Laboratory data

[measured] C6HF4N (P21/c, Z = 4, 103 K, diffraction): unit cell volume = 551.4 Å³